DFT results

AgCu2AsS4 (I-42m), at 300 K by r²SCAN → lattice thermal conductivity 1.2 W/(m K), isotopically pure lattice thermal conductivity 1.2 W/(m K), lattice thermal conductivity in 100 nm grains 0.91 W/(m K), lattice thermal diffusivity 0.61 mm²/s, isochoric heat capacity 1.96 MJ/(m³ K), heat capacity weighted anharmonic linewidth percent of frequency 4.3
Co2AlB2 (Cmmm, no. 65), (110) surface, top layer Co, then B by r²SCAN → moment within spheres of topmost atoms (Co) 0.87 μB
Nb2(PO4)3 (C2/c, no. 15) by r²SCAN (remark: without LO-TO splitting) → highest zone-center phonon 1112 cm-1
CuAuTe2 (I-42d, no. 122) by r2SCAN+rVV10 → unscreened plasma energy of free electrons 4.75 eV, least unscreened plasma energy over polarisations 4.66 eV, lowest plasmon 2.61 eV, width of clear window above plasmon 0.30 eV, plasmonic quality −ε1/ε2 at 633 nm 3.2, sunlight absorbed by an opaque piece 30 %
Ti2FeSi2 (C2/m, no. 12), (010) surface, top layer Ti2FeSi2, then Ti2FeSi2 by r²SCAN → outer atoms move out from slab middle (Fe) 0.15 Å
Ba6PS2At3 (C2/m) by r2SCAN+rVV10 → nearest neighbours (Ba–P) 3.15 Å, nearest neighbours (Ba–S) 3.16 Å, nearest neighbours (Ba–At) 3.65 Å
K2Dy4Cu4S9 (C2/m, no. 12) by r²SCAN → elastic constant (C46) 0.2 GPa
W2CoIr9 (P4/mmm, no. 123) by r²SCAN → states at the Fermi level per eV per atom of its element (W 5d) 0.29, states at the Fermi level per eV per atom of its element (Co 3d) 0.87, states at the Fermi level per eV per atom of its element (Ir 5d) 0.41
HfFe2 (Fd-3m, no. 227) by r²SCAN → magnetic moment 1.23 μB/atom [lab value: saturation moment per atom = 1.12 μB (4.2 K, saturation magnetization)]
TiNbRu2 (P4/mmm) by MS-B86bl → density of states within about 0.4 eV of the Fermi level 0.770 states/eV per atom
Bi3InO6 (R-3, no. 148) by r²SCAN → energy above hull 59 meV/atom, cohesive energy 4.00 eV/atom, density 8.41 g/cm³, formation energy with spin-orbit coupling -1.234 eV/atom
Ca7CuPt2O12 (C2, no. 5) by r²SCAN → rms displacement at 298 K (Ca, a) 0.082 Å, rms displacement at 298 K (Ca, b) 0.083 Å, rms displacement at 298 K (Ca, c) 0.080 Å, rms displacement at 298 K (Cu, a) 0.075 Å, rms displacement at 298 K (Cu, b) 0.097 Å, rms displacement at 298 K (Cu, c) 0.071 Å
Y6Pd5Pt (Cmmm, no. 65) by r²SCAN → states at the Fermi level 0.58 per eV per atom
Ca6SnO8 (Fm-3m, no. 225), neutral calcium-site vacancy by r²SCAN → change of the net moment by a vacancy 2 μB
F-43m BN(110) on I4/mmm BaO2(001), fit 2 by r2SCAN+rVV10 with HSE06 band edges → valence offset (film less substrate) -2.22 eV, conduction offset (film less substrate) -0.280 eV
Ti2WAl2 (C2/m, no. 12) by r2SCAN+SOC → density of states within about 0.2 eV of the Fermi level 0.655 states/eV per atom
WSi2N4 on HfNI by r2SCAN+rVV10 with HSE06 band edges → electron barrier from the lower sheet into the upper 0.867 eV
Sc4CoPd2 (R-3m, no. 166) by r²SCAN → states at the Fermi level 0.49 per eV per atom
CsS(101) deposited on BaPbO3(121) by r2SCAN+rVV10 → work of separation 0.463 J/m², shortest distance across 2.79 Å
Ba2AuSe (Pmmn, no. 59), at 300 K by r2SCAN+rVV10 → median free path (heat carriers) 14 nm, median speed (heat carriers) 1.3 km/s, median lifetime (heat carriers) 11 ps
Ag3RuBr2F6 (C2/m) by r²SCAN → Neel temperature 11 K, mean field temperature 18 K, Curie Weiss temperature -29 K, magnon bandwidth 4.1 meV, fastest magnon speed 3.2 km/s, slowest magnon speed 0.55 km/s
Y2RhSi2 (C2/m, no. 12) by r²SCAN → log moment slope with log volume 0.09, hydrostatic bulk modulus 109 GPa
I4/m Nb21S8(100) on Fm-3m CaO(100) by r2SCAN+rVV10 → shortest distance across 2.11 Å, interface dipole 2.65 eV
TlYSiS4 (P21/m) by r2SCAN+rVV10 → volume 24.0 Å³/atom